r²SCAN run on Cs1 O5 Pu1 Sr2 (Immm, #71) finished: E_above_hull = 3 meV per atom, E_coh = 5.30 eV per atom, crystal density = 6.41 g cm⁻³, SOC-corrected formation energy = -2.915 eV per atom
r²SCAN run on Ge2 La3 Nb2 (I4/mmm, #139) finished: E_form = -0.5 eV per atom
r2SCAN+rVV10 run on TiSi2(010) [Fddd]/rhombohedral Ba3As2O8(0001) junction finished: shortest film–substrate distance = 1.83 Å, interface dipole (ID) = 3.48 eV
HSE06 run on LaCuOTe (P4/nmm), (101) surface, ending in Te over CuO, from the bulk band edges finished: surface EA = 2.6 eV
r²SCAN run on ordered Sc2Mg0.5Zn0.5Pd (R-3m, #166) finished: plasma frequency = 3.54 eV, rms Fermi velocity ⟨v_F²⟩^(1/2) = 3.78 ×10⁵ m/s, ρλ = 15.6 ×10⁻¹⁶ Ω m², minimum plasma frequency = 3.43 eV, largest principal plasma frequency = 3.60 eV, ρ0λ along the best axis = 15.2 ×10⁻¹⁶ Ω m²
HSE06 run on Zr4V3CrGe4 (C2/m), at 15 GPa finished: average DOS within approximately ±0.4 eV of the Fermi level = 0.312 states/eV per atom
r2SCAN+rVV10 run on Ba1 Br8 K6 (Fm-3m, #225) finished: energy separation ΔE to the next valence band = 0.00 eV
r²SCAN run on Ga1 Mo1 Ru2 (Fm-3m, #225) finished: shortest Ru–Ga bond length = 2.64 Å, shortest Ru–Mo bond length = 2.64 Å
r²SCAN run on In3 Pd5 (Cmmm, #65) finished: bulk modulus K = 142 GPa
r2SCAN + SOC run on Cr1 Mg3 N4 (Pmn2_1, #31), p-type conduction finished: S (300 K, doping 1e+18 cm⁻³) = 656 μV/K, S (300 K, doping 1e+19 cm⁻³) = 459 μV/K, S (300 K, doping 1e+20 cm⁻³) = 269 μV/K, S (300 K, doping 1e+21 cm⁻³) = 116 μV/K
r²SCAN run on K3 O6 Pu1 Sr2 (C2/m, #12) finished: E_form = -2.6 eV per atom
r²SCAN run on Hf6ZnAl (P4/mmm) finished: reflectance (λ = 450 nm) = 57 %, reflectance (λ = 550 nm) = 61 %, reflectance (λ = 633 nm) = 59 %, reflectance (λ = 650 nm) = 58 %
r²SCAN run on Zr2TiGeO8 (C222), V substituting for Ti, 1 in 4 finished: theoretical largest Eg near the Fermi energy = 1.435 eV, theoretical energy of the lowest unoccupied state relative to the highest occupied state = 1.261 eV
PET-OMat-S (machine-learned potential) run on Ag2 Pb1 Te3 (Imm2, #44) finished: wavenumber of the lowest-lying optical phonon at the Brillouin zone centre (negative if imaginary) = 26.51 cm-1
r²SCAN run on Al4 Ga1 W1 (P6_322, #182) finished: mean net atomic charge of Ga from Bader analysis = -0.68 e, mean net atomic charge of Al from Bader analysis = 0.85 e
r²SCAN run on Sc4Rh5Zn (P4/mmm) finished: imaginary part of the interband dielectric function at 0.5 eV = 72, imaginary part of the interband dielectric function at 0.75 eV = 59, imaginary part of the interband dielectric function at 1 eV = 46, imaginary part of the interband dielectric function at 1.25 eV = 28, imaginary part of the interband dielectric function at 1.5 eV = 20, imaginary part of the interband dielectric function at 2 eV = 11
LDA run on Cd1 I6 Mg2 (C2/m, #12) finished: atomic volume = 33 A^3/atom
GGA-PBEsol run on Co1 Fe1 Ni1 (Imm2, #44) finished: average DOS within approximately ±0.2 eV of the Fermi level = 1.127 states/eV per atom, ⟨vF⟩ = 2.488 10⁵ m/s, spin polarisation of the electronic states near the Fermi level = -66.34 %, Voigt–Reuss–Hill shear modulus = 92.65 GPa, VRH Young's modulus = 243.7 GPa, maximum local spin moment = 2.531 μ_B; vs measured: Co1 Fe1 Ni1 (alloy, Fm-3m): shear modulus = 65 GPa (isotropic average from single-crystal sound velocities); Co1 Fe1 Ni1 (fcc, Fm-3m): Young's modulus = 162.3 GPa (tensile test)
DD-RSH-CAM run on zinc-blende ZnSe (F-43m), Zr on Zn's site (remark: further charges may be stable) finished: zero-phonon transition energy for hole capture by the q = +1 defect = 1.68 eV, lattice reorganization energy λ (h⁺ capture, initial q = +1) = 0.36 eV, mean energy of the phonons coupled to hole capture by a centre of charge +1 = 26 meV, HR factor S, lower limit (h⁺ capture, charge state +1) = 14.0, classical barrier for nonradiative hole capture in charge state +1 = 1.19 eV, emission maximum assuming radiative hole capture by a center of charge +1 = 1.32 eV
r²SCAN run on Ca1 Ge2 (10-10) surface (P6_3mc, #186), a half-occupied layer of Ge termination above CaGe finished: shift of the outer Ge atoms toward the vacuum, relative to the slab midplane = -0.43 Å
r2SCAN+U run on VP4O12 (C2/c) finished: electron effective mass for density of states calculations = 14 mₑ, Nc at room temperature = 1.3e+21 cm⁻³, energy separation to the next conduction band of the same spin = 0.11 eV, hole effective mass = 47 mₑ, hole density-of-states effective mass = 21 mₑ, NV (300 K) = 2.4e+21 cm⁻³
WC run on HgCu4 (I4/m) finished: atomic volume = 13 A^3/atom
r²SCAN run on O4 Sn1 Sr2 (100) surface (P4_2/ncm, #138), a half-occupied layer of O termination above O, from the bulk band edges finished: surface EA = 2.7 eV
r2SCAN + SOC run on NbMo2Fe9 (R-3m) finished: orbital moment of Nb for c-axis magnetisation = -0.024 μ_B, niobium orbital moment m_orb for S ∥ a = -0.008 μ_B